Simulation summary

We ran DFT-r2SCAN on B4 Ho1 Ru1 (Pbam, no. 55) (remark: metallic, and in good metals electrons carry most of the heat) and found that its bulk over shear modulus is 1.23, its longitudinal sound speed is 7.60 km/s, its transverse sound speed is 4.75 km/s, its mean sound speed is 5.24 km/s, its Debye temperature is 723 K and its minimum lattice thermal conductivity is 2.0 W/(m K). When Ag7 F12 Y1 (P1̄, no. 2) is calculated with DFT-r2SCAN, the bulk over shear modulus is 3.09, the longitudinal sound speed is 2.65 km/s, the transverse sound speed is 1.26 km/s, the mean sound speed is 1.42 km/s, the Debye temperature is 169 K and the minimum lattice thermal conductivity is 0.46 W/(m K). We ran r2SCAN+rVV10 on AsP (R-3m) (remark: metallic, and in good metals electrons carry most of the heat) and found that its bulk over shear modulus is 1.46, its longitudinal sound speed is 4.21 km/s, its transverse sound speed is 2.52 km/s, its mean sound speed is 2.79 km/s, its Debye temperature is 304 K and its minimum lattice thermal conductivity is 0.69 W/(m K). When hexagonal GeSb₂Te₄ (R3̄m, no. 166) is calculated with r2SCAN+rVV10, the bulk over shear modulus is 1.38, the longitudinal sound speed is 3.22 km/s, the transverse sound speed is 1.96 km/s, the mean sound speed is 2.16 km/s, the Debye temperature is 205 K and the minimum lattice thermal conductivity is 0.40 W/(m K). In the lab, it shows a Debye temperature of 164 K (trigonal layered septuple-layer structure with Ge/Sb site disorder, single crystal, calorimetric, low-temperature heat capacity fit). We ran DFT-r2SCAN on Pd2 Sc3 Zn3 (P6̄2m, no. 189) (remark: metallic, and in good metals electrons carry most of the heat) and found that its bulk over shear modulus is 3.16, its longitudinal sound speed is 4.60 km/s, its transverse sound speed is 2.17 km/s, its mean sound speed is 2.44 km/s, its Debye temperature is 278 K and its minimum lattice thermal conductivity is 0.72 W/(m K). When Sc4Pt7Si2 (Pbam) is calculated with DFT-r2SCAN (remark: metallic, and in good metals electrons carry most of the heat), the bulk over shear modulus is 2.37, the longitudinal sound speed is 4.70 km/s, the transverse sound speed is 2.44 km/s, the mean sound speed is 2.73 km/s, the Debye temperature is 321 K and the minimum lattice thermal conductivity is 0.83 W/(m K). We ran DFT-r2SCAN on Cu1 O2 Rb1 (Cmcm, no. 63) and found that its bulk over shear modulus is 2.35, its longitudinal sound speed is 3.91 km/s, its transverse sound speed is 2.04 km/s, its mean sound speed is 2.28 km/s, its Debye temperature is 253 K and its minimum lattice thermal conductivity is 0.62 W/(m K). When K2CoWO2(PO4)2 (P41212) is calculated with r2SCAN+U, the bulk over shear modulus is 1.80, the longitudinal sound speed is 5.83 km/s, the transverse sound speed is 3.29 km/s, the mean sound speed is 3.66 km/s, the Debye temperature is 450 K and the minimum lattice thermal conductivity is 1.2 W/(m K).